Computed values

FeAlSn (I4mm), under biaxial strain of +0.75% in the (001) plane by SOGGA11 -> atomic volume 16.6 Å3/atom
LaScAg (P4/nmm) by DFT-r2SCAN -> atomic volume 27.2 Å3/atom
KPtAgH6 (P312) by DFT-r2SCAN -> atomic volume 13.3 Å3/atom
Mn4C (Pm-3m) by r2SCAN+rVV10 -> atomic volume 12.1 Å3/atom
SrTi2O5 (Cmcm) by DFT-r2SCAN -> atomic volume 12.2 Å3/atom [lab value: SrTi2O5 (Cmm2): volume = 24.65 Å³/atom (diffraction)]
Ta3SiBi2 (P1), treated as non-magnetic by r2SCAN+rVV10 -> atomic volume 23.1 Å3/atom
Fe6CoPd5 (Immm) by DFT-r2SCAN -> atomic volume 13.4 Å3/atom
CsPI3 (P21/c) by r2SCAN+rVV10 -> atomic volume 42.1 Å3/atom